LiNO₃ (space group R3̄c) (+1% uniaxial strain along [1-100]) was studied in HSE06@PBE, where its calculated band gap equals 5.23 eV. Within r²SCAN+U, Mn₆O₁₁F (space group C2) is found to have an energy of formation of -1.90 eV per atom. Within PBE0, N on O's site next to a vacancy of O in monoclinic HfO2 (space group P21/c) is found to have a transition level above valence band (+4/+3) of 1.61 eV, a transition level above valence band (+3/+1) of 1.66 eV, a transition level above valence band (+1/0) of 4.42 eV, a transition level above valence band (0/-1) of 4.80 eV and a transition level above valence band (-1/-2) of 5.99 eV. Within HSE06, NaInO₂ (space group R3̄m) is found to have an energy of formation of -1.68 eV per atom. Within r²SCAN+U+rVV10 shifted to the HSE06 gap, Ga₂VBr₈ (space group C2/m) is found to have an onset of direct absorption at 1 per μm of 3.77 eV, a calculated onset above band gap of 0.61 eV, an onset of direct absorption at 10 per μm of 5.17 eV, a direct absorption at 589 nm of 0.00 per μm and an efficiency of an ideal solar cell 0.5 μm thick by direct absorption of 0.8 %. MoRu₃ (space group P6̄m2) was studied in r2SCAN, where its mean linear thermal expansion (100 K) equals 4.6 ppm/K, its mean linear thermal expansion (200 K) equals 6.6 ppm/K, its mean linear thermal expansion (300 K) equals 7.2 ppm/K, its mean linear thermal expansion (400 K) equals 7.4 ppm/K, its mean linear thermal expansion (500 K) equals 7.5 ppm/K and its mean linear thermal expansion (700 K) equals 7.7 ppm/K. Within r²SCAN+U, NiAlF₅ (space group Immm) is found to have a mean spins with what they induce (Ni) of 2 μB. Within r2SCAN, Ba₂IrO₅ (space group Pnma) is found to have a rms displacement along one axis at 298 K (Ba) of 0.090 Å, a rms displacement along one axis at 298 K (Ir) of 0.063 Å and a rms displacement along one axis at 298 K (O) of 0.102 Å. Within r²SCAN with HSE06 band edges, aluminum substituting for magnesium (AlMg) in MgZrN₂ (space group R3̄m) (in the growth that favours it most) (remark: further charges may be stable) is found to have a formation energy with Fermi level at valence band top (charge +1) of -0.50 eV and a formation energy with Fermi level at valence band top (charge 0) of 1.54 eV. Within r2SCAN, Sc2AuZn (space group P4/mmm) is found to have a resistivity times mean free path along worst axis of 28.5 ×10⁻¹⁶ Ω m². LaCoGe (space group P4/nmm) (-1.5% biaxial strain in the (001) plane) was studied in mBEEF, where its net moment equals 0.11 μB per atom. Within G0W0 with spin-orbit coupling, Zn₂NCl (space group Pna2₁) is found to have a calculated band gap of 4.12 eV. As measured, it has a band gap of 3.21 eV.